DFT results

- Ag1 In4 Ni1 (space group P4/mmm): r²SCAN+rVV10 heat of formation -0.12 eV atom⁻¹
- TaCr2 (space group Fd-3m): PBEsol+SOC SC gap 1.3 meV, relative variation of the superconducting energy gap Δ 31 %, London penetration depth λ_L 71 nm, coherence length in the superconducting state 22 nm, electronic heat capacity coefficient renormalised by electron-phonon coupling 15 mJ/(K² mol of formula units), N(E_F) for both spins 1.20 per eV per atom
- Be1 Hg1 Se2 (space group I-42d): r2SCAN refractive index n_⊥ for polarisation normal to c 2.864, refractive index for light polarized along the c axis 2.690
- Co2CuGe2 (space group Pmma), (001) surface: r2SCAN specific surface energy 1.59 J/m2
- cesium pentatitanate (space group C2/m): r2SCAN electron effective mass m_e* along the b direction 0.94 mₑ
- Nb1 Pt1 Rh1 Ta1 (space group Pmmm): r2SCAN mean atomic volume 15.9 Å3/atom
- VFe4 (space group I4/m): r2SCAN DOS(E_F) 0.43 per eV per atom
- Ac2BiIrO8 (space group P-1), at 300 K: r2SCAN median group velocity v_g of the heat carriers in the most thermally resistive direction 1.3 km s⁻¹, median τ of heat-carrying phonons along the direction of lowest κ 22 ps
- C2 Ta2 Zr1 (space group Immm), (001)-oriented surface: r2SCAN specific surface energy 2.78 J/m2
- As2 Mg1 Sn2 (space group Cmc21), under uniaxial strain of +1% in the [100] direction: PBEsol unit cell dimension a 4.461 Å, b 16.11 Å, c-axis lattice parameter 6.658 Å, density ρ 5.714 g cm⁻³, average distance from each atom to its closest neighbor 2.774 Å, minimum distance from As to its nearest neighbors 2.692 Å
- O8 Os2 Rb1 (space group P-1): r2SCAN T_C 38 K, mean-field transition temperature T_MF 73 K, Curie–Weiss temperature 73 K, magnon band width 156 meV
- Al4 Ce1 Ge2 Pt1 (space group R-3m), (10-14)-oriented surface, Al termination above Al and Ge: r2SCAN outward relaxation of surface Al atoms relative to the slab center -0.30 Å
- Ba1 Mg2 Sr1 (space group P4/mmm): r2SCAN Ba 5d partial density of states at the Fermi level per eV per Ba atom 1.00, Sr 4d partial density of states at the Fermi level per eV per Sr atom 1.05
- B1 C1 Co1 Pu1 (space group P4/nmm): r2SCAN bare Drude plasma energy 2.37 eV, minimum unscreened plasma energy over polarizations 1.63 eV, lowest plasmon energy ħω_pl 16.60 eV, solar absorptance α_s (opaque) 46 %, visible light transmittance of a 10 nm film 24 %, width of the hyperbolic region 0.00 eV
- Nb2IrSe6 (space group C2/m): r²SCAN+rVV10 number of 5d electrons per iridium atom in filled states 7.7, occupied Ir 5d band centre relative to E_F -4.19 eV, number of 4d electrons per niobium atom in filled states 4.0, number of 4p electrons per selenium atom in filled states 4.3, occupied Se 4p band centre relative to E_F -3.92 eV
- Ni2 Sn1 Y2 (space group Immm), (011)-oriented surface, YNi termination above Sn: r2SCAN specific surface energy 1.35 J/m2
- Mg3 O4 Zn1 (space group Cmmm), positive charge carriers (holes): r²SCAN+SOC peak relaxation-time-normalized power factor at room temperature 58 ×10¹⁰ W/(m K² s), peak relaxation-time-normalized power factor at 600 K 77 ×10¹⁰ W/(m K² s), peak relaxation-time-normalized power factor at 900 K 84 ×10¹⁰ W/(m K² s)
- spinel ZnGa2O4 (space group Fd-3m): AM05 lowest optical phonon frequency at Γ (imaginary shown as negative) 124.9 1/cm
- potassium magnesium carbonate (space group R-3m): r2SCAN band-gap shift per unit pressure -3.3 meV/GPa, computed slope of E_g versus the natural logarithm of volume 0.18 eV, computed slope of the minimum direct gap vs. ln(V/V_0) 0.18 eV, hydrostatic bulk modulus 55.1 GPa; vs experiment: bulk modulus 57 GPa (single crystal, synchrotron single-crystal XRD in a diamond-anvil cell)
- Ir1 Pt1 W2 (space group Pmm2): r2SCAN mean atomic volume 15.0 Å3/atom
- Ba2 N2 O12 Si6 Sr1 (space group P-3): r2SCAN absolute value of eQV_zz/h at the strontium nucleus 78.1 MHz, highest zero-field quadrupole resonance frequency of the Sr nuclei 13.0 MHz, Si-site V_zz -3.63 ×10²¹ V/m², quadrupole asymmetry parameter for silicon 0.59, N-site V_zz -3.14 ×10²¹ V/m², quadrupole asymmetry parameter for nitrogen 0.00
- (ZrO2)0.586(ZnO)0.366(Al2O3)0.047 glass: r2SCAN (remark: a learned potential made the glass) static dielectric constant ε_0 21.730
- CaPb4Se5 (space group I4/mmm): r²SCAN+SOC valence-band spin splitting Δ_v 0.00 meV, k-linear spin-splitting coefficient of the valence band 0.00 eV Å, conduction-band spin splitting Δ_c 0.00 meV, conduction-band spin-splitting coefficient α 0.00 eV Å
- Cr1 Fe3 Pt12 (space group P4/mmm): r2SCAN total magnetic moment per atom 0.00 μ_B/atom